{"formula": "rhombohedral La2NSe", "sg": "R3m", "xc": "DFT-r2SCAN", "N(EF) [per eV per atom]": 0.26}
{"formula": "Pd2ScO4", "sg": "I41/a", "xc": "DFT-r2SCAN", "absolute value of eQV_zz/h at the oxygen nucleus [MHz]": 5.67, "highest O NQR frequency [MHz]": 1.65}
{"formula": "triclinic ZnS2O7 (zinc pyrosulfate)", "sg": "P-1", "xc": "DFT-r2SCAN", "pressure coefficient of the highest-frequency mode [cm-1/GPa]": 1.8, "−∂ln ν/∂ln V for the topmost phonon mode": 0.03, "B [GPa]": 26}
{"formula": "tetragonal Al4PAs2Sb", "sg": "P-4m2", "case": "same cell size and shape as Ga4PAs2Sb", "xc": "DFT-r2SCAN", "calculated minimum direct band gap [eV]": 1.326}
{"formula": "CsCl-type argentous fluoride", "xc": "DFT-HSE06", "calculated band-gap energy [eV]": 1.30, "measured": "AgF (Fm-3m): band gap 2.8 eV (4.8 K)"}
{"formula": "hexagonal YbHgSn", "sg": "P6_3mc", "case": "v_Hg^{0} center, at the Hg-rich extreme", "xc": "DFT-r2SCAN", "unrelaxed E_form [eV]": 0.91, "change in total magnetization [Bohr magnetons]": 0.0}
{"formula": "Zn5SSe2Te2", "sg": "R3m", "xc": "PET-OMAD-S+D3(BJ) (machine-learned potential)", "min. optical phonon freq. at Γ (imag. as negative) [1/cm]": 29.09, "directionally averaged lattice thermal conductivity κL at 300 K [W/m·K]": 8.711, "κph(300 K) perpendicular to the c axis [W/m·K]": 9.691, "c-axis lattice thermal conductivity at 300 K [W/m·K]": 6.751, "isotropic average of the lattice thermal conductivity tensor at 300 K in the absence of isotopic disorder [W/m·K]": 9.026}
{"formula": "tetragonal FeCo5Li2", "sg": "I4/mmm", "case": "ε_[100] = -1.6%, uniaxial", "xc": "PBEsol+DMFT", "largest paramagnetic-state d-shell local moment at long times [Bohr magnetons]": 1.977, "max. d-shell μ_inst [Bohr magnetons]": 2.426}
{"formula": "monoclinic Al5Sb3As2", "sg": "Cm", "case": "+2.25% equibiaxial strain in (001)", "xc": "DFT-r2SCAN", "min. optical phonon freq. at Γ (imag. as negative) [1/cm]": 66.67}
{"formula": "monoclinic TiPt2S2Se4", "sg": "C2/m", "case": "same cell size and shape as HfPt2S2Se4", "xc": "r2SCAN+D3(BJ)", "average nearest-neighbor distance [angstrom]": 2.469, "mean Ti-site bond distance (CN = 6) [angstrom]": 2.504}
{"formula": "tetragonal bismuth(III) oxyiodide", "sg": "P4/nmm", "xc": "revPBE", "remark": "it relaxed far from the starting structure", "formation energy per atom [eV/atom]": -0.86}
{"formula": "monoclinic CdGeAsP", "sg": "Cc", "case": "temp. 600 K", "xc": "DFT-r2SCAN", "median mean free path (MFP) of heat-conducting phonons [nm]": 110, "median group velocity of heat-carrying phonons [km s⁻¹]": 2.4, "median τ of heat-carrying phonons [ps]": 41}
{"formula": "tetragonal Rh4AuZnGa2", "sg": "P4/mmm", "xc": "DFT-r2SCAN", "electron occupation of the 4s subshell per gallium atom": 1.2, "band center ε_4s − EF of occupied Ga states [eV]": -7.11, "electron occupation of the 4p subshell per gallium atom": 2.2, "band center ε_4p − EF of occupied Ga states [eV]": -3.92}
{"formula": "monoclinic Mn2VSe4", "sg": "C2/m", "xc": "DFT-r2SCAN", "magnetization [T]": 0.90, "spin polarization at the Fermi level [%]": 100}
{"formula": "cubic Cs2RbVCl6", "sg": "Fm-3m", "xc": "r2SCAN+U+rVV10", "formation energy per atom [eV/atom]": -2.01}
{"formula": "tetragonal NbPt3", "sg": "I4/mmm", "xc": "PET-MAD-S 1.6 (machine-learned potential)", "elastic modulus C44 [GPa]": 124.4, "frequency of the highest optical mode at Γ in the computed cell [1/cm]": 168.1, "Voigt-Reuss-Hill Poisson ratio ν_VRH": 0.279, "longitudinal sound velocity vl (polycrystalline) [km s⁻¹]": 4.440, "transverse sound velocity vt of the polycrystalline aggregate [km s⁻¹]": 2.458, "Debye temperature ΘD from the average sound velocity [K]": 325.9}
{"formula": "monoclinic Sc2Pd2Ge", "sg": "C2/c", "xc": "DFT-r2SCAN", "plasma frequency ωp [eV]": 2.29, "Fermi velocity vF (rms) [×10⁵ m/s]": 2.88, "ρλ [×10⁻¹⁶ Ω m²]": 28.5, "minimum plasma frequency [eV]": 1.99, "largest principal value of ωp [eV]": 2.65, "resistivity scaling figure of merit ρλ for the best axis [×10⁻¹⁶ Ω m²]": 22.1}
{"formula": "tetragonal Ti2MnNiIr2Ga2", "sg": "P-4m2", "xc": "r2SCAN + SOC", "spin-only saturation magnetization μ₀M_s [T]": 0.27}
{"formula": "monoclinic Cu2NiSiO4", "sg": "P2/m", "case": "+1.6% [001] uniaxial strain, lateral dimensions fixed", "xc": "DFT-PBEsol", "max. atomic spin moment ms [Bohr magnetons]": 1.513, "ΔE vs. the undeformed cell [meV per atom]": 3.774, "uniaxial stress (tension positive) [GPa]": 7.489}
{"formula": "monoclinic Hf4BTe5", "sg": "C2/m", "xc": "r2SCAN+rVV10", "interband ε2 at 3 eV": 7.9, "interband ε2 at 5 eV": 11}
{"formula": "wurtzite zinc monoselenide", "sg": "P6_3mc", "case": "Se_i center", "xc": "DFT-HSE06", "(2+/+) charge transition level above the VBM [eV]": 0.02, "(2+/+) charge transition level below the CBM [eV]": 2.43, "(+/0) charge transition level above the VBM [eV]": 0.49, "(+/0) charge transition level below the CBM [eV]": 1.96}
{"formula": "BaCa2BiAs", "sg": "P4mm", "xc": "r2SCAN + SOC", "thermoelectric power of the undoped crystal at 900 K with density-of-states scattering [μV K⁻¹]": -725}
{"formula": "cubic Hf3NbN", "sg": "Pm-3m", "xc": "WC", "average volume per atom [A^3/atom]": 17.3}
{"formula": "triclinic V3W3Al", "sg": "P-1", "xc": "DFT-r2SCAN", "N_3d(EF) of V in states/(eV·V atom)": 1.05, "N_5d(EF) of W in states/(eV·W atom)": 0.56, "N_3p(EF) of Al in states/(eV·Al atom)": 0.35}
{"formula": "AlCrUO6", "sg": "P-31c", "xc": "r2SCAN+U", "shortest Al–O bond length [angstrom]": 1.90, "shortest Cr–O bond length [angstrom]": 1.97, "shortest U–O bond length [angstrom]": 2.11}
{"formula": "tetragonal Zn3BeS4", "sg": "I-42m", "case": "Zn_i center", "xc": "DFT-HSE06", "remark": "further charges may be stable", "(2+/0) charge transition level above the VBM [eV]": 2.70, "(2+/0) charge transition level below the CBM [eV]": 1.30, "(0/2−) charge transition level above the VBM [eV]": 3.56, "(0/2−) charge transition level below the CBM [eV]": 0.44}
{"formula": "tetragonal ScCoIn5", "sg": "P4/mmm", "xc": "DFT-r2SCAN", "real dielectric function ε1(633 nm)": 6.3, "imaginary permittivity ε″ at 633 nm": 37}
{"formula": "CdZn4Te4Se", "sg": "Imm2", "case": "electrons", "xc": "HSE06 + SOC", "Seebeck coefficient α for a doping density of 1e+18/cm³ at 900 K [μV K⁻¹]": -373, "Seebeck coefficient α for a doping density of 1e+19/cm³ at 900 K [μV K⁻¹]": -189, "Seebeck coefficient α for a doping density of 1e+20/cm³ at 900 K [μV K⁻¹]": -84}
{"formula": "orthorhombic Fe2Rh3Ir3", "sg": "Pmmm", "xc": "DFT-r2SCAN", "plasma frequency ωp [eV]": 3.96, "Fermi velocity vF (rms) [×10⁵ m/s]": 3.07, "ρλ [×10⁻¹⁶ Ω m²]": 11.1, "minimum plasma frequency [eV]": 3.56, "largest principal value of ωp [eV]": 4.29, "resistivity scaling figure of merit ρλ for the best axis [×10⁻¹⁶ Ω m²]": 9.42}
{"formula": "orthorhombic Pb3ZrTi2O9", "sg": "Pmm2", "case": "v_Ti center", "xc": "r2SCAN with HSE06 band edges", "number of unpaired spins in charge state +1": 1, "number of unpaired spins in charge state 0": 2, "number of unpaired spins in charge state -4": 0.00}
{"formula": "rutile SnO2", "sg": "P42/mnm", "case": "+3% biaxial strain in the (100) plane, other dimensions held", "xc": "PET-OMAD-S+D3(BJ) (machine-learned potential)", "remark": "without LO-TO splitting", "top zone-centre optical mode [1/cm]": 673, "measured": "unstrained SnO2 (rutile, P42/mnm): highest zone-centre phonon 777 cm⁻¹ (single crystal, B2g mode)"}
{"formula": "trigonal AgAuIn4", "sg": "P-3m1", "case": "periodic 2/2 multilayer", "xc": "SOGGA", "electronic DOS in a window of about ±0.4 eV centered on the Fermi energy [states/eV per atom]": 0.355}